Experiment gives ScB2 (P6/mmm) a resistivity of 15 μΩ cm (295 K). AlB2-type ScB2 (P6/mmm) was studied in r2SCAN meta-GGA, where its phonon-limited resistivity at 300 K equals 8.8 μΩ cm. When TiAl (phase not stated) at ambient pressure is measured, the resistivity is 48.5 μΩ cm (fused sample). Within r2SCAN meta-GGA, gamma TiAl (P = 6 GPa) is found to have a phonon-limited resistivity at 300 K of 15.5 μΩ cm. Y2PSe (R-3m) was studied in r2SCAN meta-GGA, where its phonon-limited resistivity at 300 K equals 18.3 μΩ cm. As measured, unstrained TiC (NaCl type, Fm-3m) has a resistivity of 60 μΩ cm. B1 TiC (+2.4% (001) biaxial strain, out-of-plane dimension fixed) was studied in DFT (PBEsol), where its phonon-limited resistivity at 300 K equals 15.6 μΩ cm. Within r2SCAN meta-GGA, rock-salt ScSe (Fm-3m) (remark: doubtful) is found to have a phonon-limited resistivity at 300 K of 103.8 μΩ cm. Experimentally, PtCu3 (Pm-3m) at ambient pressure has a resistivity of 2.7 μΩ cm (298 K, ordered, phonon part only). Within DFT (PBEsol), Cu3Au-type PtCu3 (P = 9 GPa) (remark: doubtful) is found to have a phonon-limited resistivity at 300 K of 3.1 μΩ cm. ordered Mg0.5Zn0.5Pd (P4/mmm) was studied in DFT (PBEsol), where its phonon-limited resistivity at 300 K equals 4.7 μΩ cm. CaTi2N3 (P-3m1) was studied in DFT (PBEsol), where its phonon-limited resistivity at 300 K equals 50.9 μΩ cm. Within DFT (PBEsol), Ti2HfC2N (I4mm) is found to have a phonon-limited resistivity at 300 K of 19.4 μΩ cm. CsCl-type RuGa (biaxial ε∥ = +2%, (110) plane) was studied in DFT (PBEsol), where its phonon-limited resistivity at 300 K equals 14.4 μΩ cm. Within DFT (PBEsol), InTe (Fm-3m) (at 8 GPa) is found to have a phonon-limited resistivity at 300 K of 9.5 μΩ cm. TiIrAl (I4mm) was studied in DFT (PBEsol), where its phonon-limited resistivity at 300 K equals 46.5 μΩ cm. Within DFT (PBEsol), LuLi (Pm-3m) (same cell size and shape as LuAu) is found to have a phonon-limited resistivity at 300 K of 32.5 μΩ cm. Within r2SCAN meta-GGA, CsCl-type SiRu (Pm-3m) is found to have a phonon-limited resistivity at 300 K of 4.6 μΩ cm. Within DFT (PBEsol), PdAu2Zn (P4/mmm) is found to have a phonon-limited resistivity at 300 K of 8.4 μΩ cm. Experimentally, VB (Cmcm) has a resistivity of 35 μΩ cm (approximate). Within r2SCAN meta-GGA, CrB-type VB (Cmcm) is found to have a phonon-limited resistivity at 300 K of 10.1 μΩ cm. TaCuNiAl (P4mm) was studied in r2SCAN meta-GGA, where its phonon-limited resistivity at 300 K equals 18.9 μΩ cm. Hf2TiC3 (P-3m1) was studied in r2SCAN meta-GGA, where its phonon-limited resistivity at 300 K equals 14.2 μΩ cm. LaMg2 (Fd-3m) (on the lattice of LaAl2) was studied in DFT (PBEsol), where its phonon-limited resistivity at 300 K equals 40.5 μΩ cm. As measured, unstrained NbB2 (P6/mmm) has a resistivity of 12 μΩ cm (298 K, probably sintered sample). AlB2-type NbB2 (P6/mmm) (+0.5% uniaxial strain along [0001]) was studied in r2SCAN meta-GGA, where its phonon-limited resistivity at 300 K equals 10.0 μΩ cm. Within DFT (PBEsol), LuNiBC (P4/nmm) is found to have a phonon-limited resistivity at 300 K of 16.9 μΩ cm. Within r2SCAN meta-GGA, ordered ZrCd0.5Zn0.5Al2 (P4/mmm) is found to have a phonon-limited resistivity at 300 K of 7.3 μΩ cm. CaMgGa3 (I-4m2) was studied in DFT (PBEsol), where its phonon-limited resistivity at 300 K equals 15.6 μΩ cm. Experiment gives unstrained CoSi2 (Fm-3m) a resistivity of 17.2 μΩ cm (single crystal, 298 K, high residual resistivity from defects). CaF2-type CoSi2 (+1.5% [001] uniaxial strain) was studied in r2SCAN meta-GGA, where its phonon-limited resistivity at 300 K equals 9.1 μΩ cm. Measurements on Zr (α, hcp, P63/mmc) find a resistivity of 41 μΩ cm (298 K). Zr (Fm-3m) was studied in r2SCAN meta-GGA, where its phonon-limited resistivity at 300 K equals 34.6 μΩ cm. LaPt2B2C (I4/mmm) was studied in DFT (PBEsol), where its phonon-limited resistivity at 300 K equals 27.1 μΩ cm. NbRu2Al (P4/mmm) was studied in DFT (PBEsol), where its phonon-limited resistivity at 300 K equals 12.3 μΩ cm. Within DFT (PBEsol), SrCu2Ga (R-3m) is found to have a phonon-limited resistivity at 300 K of 13.7 μΩ cm. In the lab, NbN (phase not stated) at ambient pressure shows a resistivity of 58 μΩ cm. Within DFT (PBEsol), anti-NiAs-type NbN (P = 4 GPa) is found to have a phonon-limited resistivity at 300 K of 13.9 μΩ cm. Experiment gives TiN (Fm-3m) a resistivity of 25 μΩ cm (rock-salt). δ-TiN was studied in DFT (PBEsol), where its phonon-limited resistivity at 300 K equals 13.9 μΩ cm. Within DFT (PBEsol), ordered Zr0.5Ti0.5N (P4/nmm) (superlattice period 2 + 2) is found to have a phonon-limited resistivity at 300 K of 25.6 μΩ cm. ThOs2Si2 (I4/mmm) was studied in r2SCAN meta-GGA, where its phonon-limited resistivity at 300 K equals 22.5 μΩ cm.